compound  space group  system  theory  theoretical band-gap energy [eV]  measured
CaNi2O4  I41/amd  -  r²SCAN+U  0.48  -
YCoSi2  Cmcm  on the lattice of LaCoSi2  HSE06  0.00  -
SbInSe3  R3c, No. 161  -  HSE06  1.49  SbInSe3 (α, orthorhombic): band gap = 1.1 eV
NbB3  R-3m, No. 166  -  PBEsol+DMFT  0.00  -
NiZr2  C2/m, No. 12  -  r²SCAN  0.00  NiZr2 (I4/mcm): band gap = 0 eV (a metal, no gap)
PtSO4 (platinum(II) sulfate)  P42/m, No. 84  start: HSE06  GW (G0W0@HSE06)  6.03  -
YSeF (yttrium selenide fluoride)  C2/m, No. 12  -  TPSSh  3.20  -
Ga2Te3 (digallium tritelluride)  I41md, No. 109  -  PBE0  2.38  Ga2Te3 (defect zincblende, F-43m): band gap = 1.35 eV
Cd3HgSe2Te2  R3m, No. 160  -  r²SCANh  0.71  -
InCuBaRaS4  P21/c, No. 14  treated as non-magnetic  r²SCAN  1.62  -
Sc2SSe2  C2/m, No. 12  -  DD-RSH-CAM  1.74  -
Cu6ScY  P4/mmm, No. 123  -  PBEsol  0.00  -